Within r2SCAN+U+rVV10, SnTiRbCl$_{6}$ (C2) is found to have a volume of 30.4 Å³ per atom.
Within r2SCAN+rVV10, Au$_{4}$NaF$_{5}$ (I4/m) is found to have a volume of 14.1 Å³ per atom.
Within r2SCAN+rVV10, Ag$_{3}$Br$_{3}$Cl$_{2}$ (Cm) is found to have a volume of 26.6 Å³ per atom.
Within LDA, Cu2Sb3 (R-3c) is found to have a volume of 20.9 Å³ per atom.
Measurements on Na3SbSe4 (I-43m) find a volume of 26.38 Å³/atom (diffraction). Within PBEsol, cubic Na3SbSe4 (I-43m) is found to have a volume of 25.4 Å³ per atom.
Within AM05, LiCrBr4 (I-4) is found to have a volume of 30.5 Å³ per atom.
Experiment gives ZnO (P63mc) a volume of 11.90 Å³/atom (298 K, diffraction). Within HSE06, ZnO (P6cc) is found to have a volume of 14.7 Å³ per atom.
Within HISS, LaCu4Sn2 (I4/mcm) is found to have a volume of 18.4 Å³ per atom.